First-principles data

compound, symmetry, experiment, theory, atomic volume [A^3/atom]
Rh7Ni5, Pmm2, -, SevenNet-l3i5 (machine-learned potential), 13.1
GaInO3, R3m, GaInO3 (P63/mmc): volume 11.42 Å³/atom (diffraction), PBEsol, 12.1
NbMo, Fd-3m, -, r2SCAN, 16.6
RbK2CoO4, I-42m, -, r2SCAN+U, 18.5
Fe3Ge, Pm-3m, Fe3Ge (P63/mmc): volume 12.21 Å³/atom (diffraction), PBEsol, 11.5
CeB6, Pm-3m, "volume 10.16 Å³/atom (338 K, diffraction)", rVV10, 10.0
Nb2Ge, Cmce, -, r2SCAN, 17.2
HgS, Pmmn, HgS (F-43m): volume 25.05 Å³/atom (diffraction), PET-OMat-S (machine-learned potential), 29.7
CsScCdF6, P312, -, r2SCAN+SOC, 20.4
ThSc2Mg, P4/mmm, -, r2SCAN, 25.8
Y2RhPt3Ga4, P-4m2, -, r2SCAN, 18.2
InGeTaO6, P42nm, -, r2SCAN, 11.2
As4SeO7, P-1, -, rev-vdW-DF2, 16.9
Y10RuIn3, P63/mmc, -, r2SCAN, 28.9
ordered Si0.5Ge0.5, Fmmm, -, M06-SX, 22.2
Ba2Cu2CrF12, P-1, -, r2SCAN+U, 13.2